## Mo2Ti2CN in Imm2, no. 44
DFT-r2SCAN results
cell length a: 4.196 Å
cell parameter along the b axis: 4.238 Å
unit cell dimension c: 8.416 Å
crystal density: 6.961 g/cc
average nearest-neighbor distance: 2.040 Å

## Co8NbHf2Sc in R3m, no. 160, substitutional Ir on the Co site (site 2 of 4), 1/24 substitution
DFT-r2SCAN results
cell length a: 4.786 Å
unit cell dimension c: 23.64 Å
average nearest-neighbor distance at the 6-coordinate dopant site: 2.487 Å
relative change in mean atomic volume: 1.183 %

## trigonal Se in P3121, -0.75% uniaxial strain along [1-100]
HSE06+D3 results
cell length a: 4.551 Å
unit cell dimension c: 4.904 Å
crystal density: 4.449 g/cc
average nearest-neighbor distance: 2.349 Å
min. Se–1NN distance: 2.349 Å
maximum first-shell Se–neighbour separation r_max: 2.350 Å
expt.: unstrained Se (hexagonal (metallic), P3121): density = 4.79 g/cm³; unstrained Se (trigonal A8, P3121): a = 4.364, c = 4.959 Å (298 K)

## ZnEu2BaO5 in Pnma, no. 62
HSE06+D3 results
cell length a: 12.382 Å
cell parameter along the b axis: 5.719 Å
unit cell dimension c: 7.106 Å
expt.: a = 12.536, b = 5.791, c = 7.179 Å (powder X-ray Rietveld refinement, on the paper's own axes)

## 2-manganese tetraphosphide
B3LYP results
cell length a: 5.161 Å
cell parameter along the b axis: 5.892 Å
unit cell dimension c: 5.929 Å
α: 107.25 deg
β: 115.98 deg
unit-cell parameter γ: 93.55 deg
expt.: a = 5.861, b = 5.104, c = 5.836 Å (diffraction, on the paper's own axes)

## C2As2F12N2Te4 in P21/c, at 8 GPa
r2SCAN+D3(BJ) results
cell length a: 5.568 Å
cell parameter along the b axis: 9.696 Å
unit cell dimension c: 12.47 Å
crystal density: 4.895 g/cc
average nearest-neighbor distance: 1.790 Å
min. C–1NN distance: 1.155 Å

## hexagonal Laves phase Os2La
vdW-DF-cx results
cell length a: 5.325 Å
unit cell dimension c: 9.177 Å
expt.: a = 5.419, c = 9.083 Å (MgZn2 type (C14))

## RuGa2 in Fddd
DFT-r2SCAN results
cell length a: 4.728 Å
cell parameter along the b axis: 8.189 Å
unit cell dimension c: 8.684 Å
crystal density: 9.503 g/cc
average nearest-neighbor distance: 2.558 Å
min. Ga–1NN distance: 2.558 Å
expt.: a = 8.19, c = 8.712 Å (orthorhombic TiSi2 type, ceramic, powder XRD, on the paper's own axes)